Computed values

Q: What does DFT (PBEsol) give for RuTaAl2 in I4/mmm (constrained to the TiTaAl2 lattice)?
A: The lowest zone-center optical phonon frequency (negative if imaginary) is 91.61 cm-1.

Task: estimate the hybrid DFT (HSE06) result for Ba2SiSe4 in P21/m.
Answer: computed VBM–CBM gap 3.26 eV

Q: What does DFT (PBEsol) give for the (100) surface of TaTiRu2 in Pmma (t_film = 8.8 Å)?
A: The surface energy σ is 2.46 J m⁻².

Q: What does hybrid DFT (HSE06) give for RbCu2I3 in Cmcm?
A: The computed smallest direct band-gap energy Eg,dir is 3.16 eV.

Task: estimate the r2SCAN+rVV10 result for Li2HgBr2 in I4/mmm.
Answer: V/N 23.9 Å3/atom

Q: What does hybrid DFT (HSE06) give for CsGeBr2F in Cm?
A: The computed smallest direct band-gap energy Eg,dir is 2.90 eV.

Task: estimate the DFT (r2SCAN) result for α-Sr2V2O7.
Answer: formation energy from the elements -3.03 eV atom⁻¹

Q: What does PBEsol with the coupling to phonons give for Ti2ZnN in P63/mmc?
A: The Sommerfeld constant γ is 6.89 mJ/(mol K²).

Q: What does a study of an altermagnet's splitting in HSE06 (with r2SCAN+U's k-mesh correction) give for Fe3O2F5 in C2 (remark: from a coarse k-mesh)?
A: The mean altermagnetic spin-splitting energy calculated with the HSE06 hybrid functional is 0.064 eV.

Q: What does DFT (LDA) give for a substitutional O impurity at the N site in Sc3LaN in Pm-3m (14.3% O doping)?
A: The lattice parameter along the a axis is 4.538 Å, the avg. dopant–NN distance (6 neighbors) is 2.280 Å and the per-atom volume change ΔV/V0 is -0.038 %.

Q: What does DFT (PBEsol) give for Li2HgAl in P4/mmm (wavelength: 350, thickness: 10)?
A: The lowest plasma energy ħω_p over all polarisations is 7.50 eV, the second-highest principal plasma energy divided by the highest is 1, the R(350 nm) is 80 %, the plasmonic quality factor −ε1/ε2 at 350 nm is 2.63, the lightness index L* is 92 and the CIE a* is -2.

Task: estimate the hybrid DFT (HSE06) result for w-BN.
Answer: computed VBM–CBM gap 6.69 eV
Experimentally, BN (phase not stated) has a band gap of 5.9 eV (298 K).

Task: estimate the DFT (r2SCAN) result for Cs4P2O7 in R3m.
Answer: density 4.06 g/cm3, energy above the lowest-energy combination of other phases 64 meV atom⁻¹ and cohesive energy 4.61 eV atom⁻¹

Task: estimate the DFT (PBE) result for Zn2(AsO4)(OH) in P-1.
Answer: V/N 12.2 Å3/atom
Experimentally, it has a volume of 11.64 Å³/atom (diffraction).

Task: estimate the DFT (r2SCAN) result for ScTiTaO6 in P21/c.
Answer: density 6.09 g/cm3, energy above the lowest-energy combination of other phases 8 meV atom⁻¹ and cohesive energy 7.17 eV atom⁻¹

Task: estimate the GFN1-xTB (tight binding) result for β1-Ni3Si (uniaxially strained by +0.8% along [111]).
Answer: lowest zone-center optical phonon frequency (negative if imaginary) -60.48 cm-1

Task: estimate the r2SCAN+rVV10 result for RbAsSe2 in P-1.
Answer: pressure coefficient of the mean refractive index 109.07 10⁻³ per GPa, largest stress-optical coefficient 181.83 per TPa, maximum acousto-optic figure of merit M2 for longitudinal waves 805.3 10⁻¹⁵ s³/kg and highest value of the Brillouin figure n⁷p²/(ρv) 10063.5 10⁻⁹ m² s/kg

Task: estimate the hybrid DFT (HSE06) result for ThMnCN in Pnma.
Answer: computed smallest direct band-gap energy Eg,dir 0.40 eV

Q: What does r2SCAN+rVV10 give for MnNiSbSe in P3m1?
A: The net magnetization is 0.00 Bohr magnetons per atom.

Q: What does DFT (r2SCAN) give for UZrO4 in P4/mmm (remark: the magnetic order is undecided)?
A: The maximum local magnetic moment is 1.70 μB.

Task: estimate the HSE06, with the vacuum from r2SCAN+rVV10 result for the (0001) surface of CsAs4O6I in P6/mmm.
Answer: surface HSE06 ionisation potential (IP) 6.49 eV and HSE06 electron affinity of the most stable surface 2.91 eV

Task: estimate the DFT (PBEsol) result for fluorite-type AuGa2 (under 2.5 GPa).
Answer: electrical resistivity at 300 K 9.0 μΩ cm
In experiments on AuGa2 (Fm-3m) at ambient pressure, the resistivity is 12.9 μΩ cm (293 K, quoted from Jan and Pearson).

Task: estimate the DFT (PBEsol) result for c-BAs (+2.4% (111) biaxial strain).
Answer: lowest zone-center optical phonon frequency (negative if imaginary) 655.5 cm-1, κl,avg (300 K) 1075 W m⁻¹ K⁻¹, κ_lat ⊥ c at 300 K 1057 W m⁻¹ K⁻¹, c-axis lattice thermal conductivity at 300 K 1110 W m⁻¹ K⁻¹ and average lattice thermal conductivity of the isotopically pure crystal at 300 K 1228 W m⁻¹ K⁻¹
Experimentally, unstrained BAs (cubic, F-43m) has a thermal conductivity of 1300 W/(m K). Experimentally, unstrained BAs (zincblende, F-43m) has a thermal conductivity of 1260 W/(m K) (single crystal, 298 K, isotopically pure 10B, highest of many spots, time-domain thermoreflectance) and a thermal conductivity of 1160 W/(m K) (single crystal, 298 K, natural boron, highest of many spots, time-domain thermoreflectance).

Q: What does DFT (r2SCAN) give for Pd4As2Se7 in P1?
A: The K is 25 GPa, the modulus of rigidity is 13 GPa and the E-modulus is 34 GPa.